Calculated properties

TaW₂Nb in Pmmm; PET-OMAD-S (machine-learned potential); formation energy per atom: -0.03 eV per atom
Sr10Mn7Re8O44 in R-3; r2SCAN+U; cell volume per atom: 13.5 Å^3/atom
Rb₃TaS₄ in I4̄3m; DFT-HSE06; computed Eg^dir: 3.57 eV
zinc blende beryllium monoxide; PET-OMAD-S (machine-learned potential); energy difference ΔE with respect to the wurtzite phase: 7.39 meV per atom
potassium aluminium tetrafluoride in Cmcm; r2SCAN+rVV10; formation energy per atom: -3.69 eV per atom
Li2SnS3 in C2/m; DFT-HSE06; computed Eg^dir: 2.54 eV; vs expt.: Li2SnS3 (monoclinic, C2/c): band gap = 2.38 eV
beta-dimagnesium silicide, under uniaxial strain of +2% in the [111] direction; DFT-PBEsol (remark: doubtful: the gap is so narrow that the bands may be crossed or inverted); computed band-gap energy: 0.05 eV; vs expt.: unstrained Mg2Si (antifluorite, Fm-3m): band gap = 0.78 eV (indirect, extrapolated to 0 K, electrical measurements)
Sr₂CaMgF₈ in I4/mmm; DFT-r2SCAN (remark: doubtful: it includes the strain energy of another functional's geometry); energy of mixing ΔE_mix (reference states: SrCaF₄ and SrMgF₄, both in space group P4/mmm): 4.148 meV per atom
ThCr2Si2-type ScCo₂Si₂; phonons alone in PBEsol, at 300 K; electron mean free path λ (300 K): 9.2 nm
CaGa in Cmcm, cell parameters taken from CaSi; DFT-PBEsol (remark: doubtful); mean distance between the gallium site and the 2 closest atoms: 2.464 Å
PNH₃Cl₃ in Cm; r2SCAN+D4; formation energy per atom: -0.60 eV per atom
ScGa4Al3N8 in Pm; DFT-r2SCAN; formation energy per atom: -1.17 eV per atom
Sn₂GeSe₆ in P3̄1m, atomically thin sheet, layer count 1; PBE+D3(BJ); cleaving energy: 0.36 J m-2
B1 lithium fluoride, under uniaxial strain of +1.5% in the [001] direction; DFT-PBEsol (remark: doubtful); CBM effective mass: 0.88 m₀
NiNbO₄(001) slab in P2/c, 5.0 Å thin film; r2SCAN+rVV10; conduction band minimum below the vacuum level: 6.48 eV
AgIn in P3m1; DFT-PBE (remark: doubtful); N(E) within ~0.2 eV of EF: 0.327 states/eV per atom; mean Fermi speed: 10.64 10⁵ m/s
RbBiF₄ in P2₁/m; rev-vdW-DF2; formation energy per atom: -2.66 eV per atom
Ac2ScAlO6 in Fm-3m, start: r²SCAN; GW (G₀W₀@r2SCAN); computed band-gap energy: 5.68 eV
tetramanganese nitride in Pm3̄m, +2.4% biaxial strain parallel to (111); DFT-PBE (remark: doubtful); D(EF): 1.098 states/eV per atom; spin polarization near EF: 59.67 %; maximum local spin moment: 3.250 μ_B; vs expt.: unstrained Mn4N (Pm-3m): ordered moment = 4 μB (for Mn, corner site)
CaMg₂Sb₂ in P3̄m1; rev-vdW-DF2; cell volume per atom: 28.2 Å^3/atom; vs expt.: volume = 28.51 Å³/atom (diffraction)
AcAlS3 in P63/mmc; DFT-r2SCAN; computed Eg^dir: 2.15 eV
NaZnP in P6̄m2; mBJ; computed Eg^dir − Eg (mBJ): 0.59 eV
Hf3ZrS8 in P-3m1, sheet, 1 layer; PBE+D3(BJ); cleaving energy: 0.41 J m-2
ilmenite-type calcium metastannate; DFT-r2SCAN; mass density: 5.14 g/cc; energy relative to the most stable decomposition products: 13 meV per atom; atomisation energy per atom: 5.26 eV per atom; vs expt.: CaSnO3 (perovskite type, Pnma): density = 5.572 g/cm³ (X-ray cell volume)
bismuth zinc titanate in P1; r2SCAN+rVV10; magnetic moment per atom: 0.00 μB/atom
NaBeBN2 in Ima2; DFT-r2SCAN; high-frequency dielectric constant ε∞: 3.74; frequency of the softest optical mode at the Brillouin-zone center: 140 cm^-1; highest zone-centre phonon wavenumber with the longitudinal-optical (LO) correction: 1435 cm^-1; average frequency ω_avg of the polar lattice vibrations: 255 cm^-1
NaBeBO₃ in Cc; r2SCAN+rVV10; total (electronic + ionic) dielectric constant: 8.0
Cu2O in Pn-3m; DFT-HSE06; computed Eg^dir: 2.03 eV; vs expt.: band gap = 2.2 eV (direct)
indium monoiodide in Fm3̄m; optB86b-vdW; magnetic moment per atom: 0.00 μB/atom
LaNiGe in I4₁md; DFT-r2SCAN; computed band-gap energy: 0.00 eV
BaIn₂Te₄ in C222; r2SCAN+rVV10; cell volume per atom: 39.5 Å^3/atom
Cr₂Se₂Cl in Pnma, double counting: fixed, kelvin: 600; PBEsol+DMFT at 600 K with a fixed double counting, paramagnetic; computed paramagnetic-phase band gap from dynamical mean-field theory: 0.0 eV; largest long-lived local moment of the paramagnet along a single axis from dynamical mean-field theory: 4.0 μ_B; highest DMFT-calculated instantaneous local moment along the quantization axis: 4.10 μ_B